Simulation summary

We ran r2SCAN on TaMoIr2 (P4/mmm) and found that its ρλ along the worst axis is 7.29 ×10⁻¹⁶ Ω m². We ran PBEsol on Ag2Cd2I3Cl3 (Cm) and found that its formation energy is -0.7 eV/atom. When the point defect N_S in Tl2SiS3 (P-1) (2i, frac. coords. 0.48 0.75 1.0, growth conditions minimizing the defect's E_form) is calculated with r²SCAN+rVV10 with HSE06 band edges (remark: further charges may be stable), the formation energy (EF = Eg/2) is 1.51 eV. When PdRhAl4 (P4/nmm) (superlattice period 2 + 2) is calculated with HSE06, the DOS near EF (about ±0.4 eV) is 0.347 states/eV per atom. When Amm2 BaTiO3(010) with a Pm-3m CsCl(110) overlayer is calculated with r²SCAN+rVV10 with HSE06 band edges, the valence band offset (film relative to the substrate) is -0.928 eV and the conduction band offset (film relative to the substrate) is 2.15 eV. When Pd8Au2As (P4/mmm) is calculated with r2SCAN, the absorptive part ε2 of the interband dielectric function averaged from 800 to 2500 nm is 48. When Mg6Ni2Ga (Immm) is calculated with r2SCAN, the free-carrier plasma energy without interband screening is 4.23 eV, the minimum unscreened plasma energy over polarizations is 3.80 eV, the lowest plasmon energy is 11.96 eV, the plasmonic figure of merit −ε′/ε″ at 633 nm is 0.50, the solar absorptivity of the opaque material is 29 % and the luminous transmittance of a 10 nm thick film is 19 %. We ran r2SCAN on L10 AuCu and found that its lowest optical phonon frequency at Γ (imaginary shown as negative) is 135.7 cm^-1. When V3O5F (P-1) is calculated with r²SCAN+U shifted to the HSE06 gap, the calculated excess of the optical onset over the energy gap is 0.06 eV, the α_dir(589 nm) is 23 per μm and the ideal solar cell efficiency for a 0.5 μm thick absorber with direct absorption only is 31.3 %. When A15 V3Pt (Pm-3n) is calculated with HSE06, the calculated band-gap energy is 0.0 eV. When it is measured, the band gap is 0 eV (a metal, no gap). We ran r²SCAN+rVV10 shifted to the HSE06 gap on RbK2SbCl6 (R3) and found that its ordinary refractive index at 589 nm is 1.80 and its index of refraction along c at a wavelength of 589 nm is 1.78. We ran r²SCAN+rVV10 on BeSnSb2 (I-42d) and found that its average QTAIM charge of Be is 1.46 e, its average QTAIM charge of Sn is 0.34 e and its average QTAIM charge of Sb is -0.90 e. When SrV3O8 (C2/m) is calculated with DFT (HSE06), the Eg (HSE06 starting point for G₀W₀) is 2.41 eV. When the (001) surface of LiInSi2O6 clinopyroxene (film 7.6 angstroms in thickness) is calculated with HSE06, the calculated smallest valence-to-conduction band gap at the same k-point is 3.292 eV. When CrHfAs2 (P-3m1) ((0001) in-plane biaxial strain of -2%) is calculated with PBEsol, the DOS near EF (about ±0.4 eV) is 0.483 states/eV per atom, the highest Gamma-point phonon wavenumber of the calculated cell is 270.1 cm^-1, the largest single-site spin moment (m_max) is 2.556 Bohr magnetons, the energy relative to the unstrained structure is 7.095 meV/atom and the mean in-plane stress (negative in compression) is -3.344 GPa. We ran r²SCAN+rVV10 on Mo3Se4S2 (P3m1) and found that its energy above the convex hull is 20 meV/atom, its atomisation energy per atom is 4.70 eV/atom and its crystallographic density Dx is 6.05 g/cm³. We ran r2SCAN on Sc4SnBiO (Cmcm) and found that its n(Sc 3d) per atom summed over filled states is 1.8, its mean energy of the filled scandium 3d states measured from the Fermi level is -2.12 eV, its n(Sn 5s) per atom summed over filled states is 1.4, its mean energy of the filled tin 5s states measured from the Fermi level is -8.01 eV, its n(Sn 5p) per atom summed over filled states is 3.5 and its mean energy of the filled tin 5p states measured from the Fermi level is -2.46 eV. We ran r²SCAN+rVV10 shifted to the HSE06 gap on PdSnSe3 (C2/m) and found that its calculated excess of the optical onset over the energy gap is 0.40 eV, its direct absorption onset at α = 10 μm⁻¹ is 2.34 eV, its α_dir(589 nm) is 3.0 per μm and its ideal solar cell efficiency for a 0.5 μm thick absorber with direct absorption only is 19.3 %. When the (101) surface of BaGeBi2 (I-42d) is calculated with r²SCAN+rVV10, the γ_surf is 0.4 J m⁻². We ran r²SCAN+rVV10 on amorphous In53Ge22Zn13Al12 oxide (remark: a learned potential made the glass) and found that its harmonic vibrational heat capacity per unit mass at 100 K is 0.185 kJ/(kg K), its harmonic vibrational heat capacity per unit mass at 150 K is 0.269 kJ/(kg K), its harmonic vibrational heat capacity per unit mass at 200 K is 0.335 kJ/(kg K), its harmonic vibrational heat capacity per unit mass at 250 K is 0.385 kJ/(kg K), its harmonic vibrational heat capacity per unit mass at room temperature is 0.422 kJ/(kg K) and its harmonic vibrational heat capacity per unit mass at 400 K is 0.471 kJ/(kg K). We ran SOGGA on Ti2SnS5Te (P1) and found that its DOS near EF (about ±0.2 eV) is 0.246 states/eV per atom. We ran r2SCAN on Ce2Pt2Cd (P4/mbm) and found that its Ce spin moment magnitude (with SOC) is 0.80 Bohr magnetons. We ran r²SCAN+U on Ag2CoAlF7 (P-1) and found that its magnetization M is 0.0 Bohr magnetons per atom. We ran PBEsol on MnFe2Ni5 (Cmmm) and found that its cell volume per atom is 11 Å³/atom. We ran HSE06 on Fr2NaTbBr6 (Fm-3m) (remark: 4f levels left out) and found that its calculated band-gap energy is 5.5 eV. When SrScAu (P4/nmm) is calculated with r2SCAN, the μ_0M_s is 0.081 T and the spin polarisation P(EF) is -15 %. When Zr4Ta2Ga3C3 (C2/c) is calculated with r2SCAN, the formation energy is -0.8 eV/atom. When Rb2USe3S (Immm) is calculated with r²SCAN+rVV10, the formation energy is -1.4 eV/atom. When KICl4 (I4/mcm) is calculated with r²SCAN+rVV10, the average QTAIM charge of K is 0.87 e, the average QTAIM charge of I is 1.19 e and the average QTAIM charge of Cl is -0.51 e. We ran HSE06+D3(BJ) on 2H-WSe2 (P63/mmc) and found that its calculated band-gap energy is 1.5 eV. As measured, it has a band gap of 1.2 eV (layer-type). We ran r²SCAN, intrinsic part, bands filled at 300 K on NbIr (Pmma) and found that its SHC for spin along the spin-current direction (r2SCAN) is 189 ħ/e S/cm and its spin Hall conductivity σSH from the r2SCAN meta-GGA is 208 ħ/e S/cm. We ran r²SCAN+D3(BJ) on C2CuN2S2 (P21/c) and found that its formation energy is 0.2 eV/atom.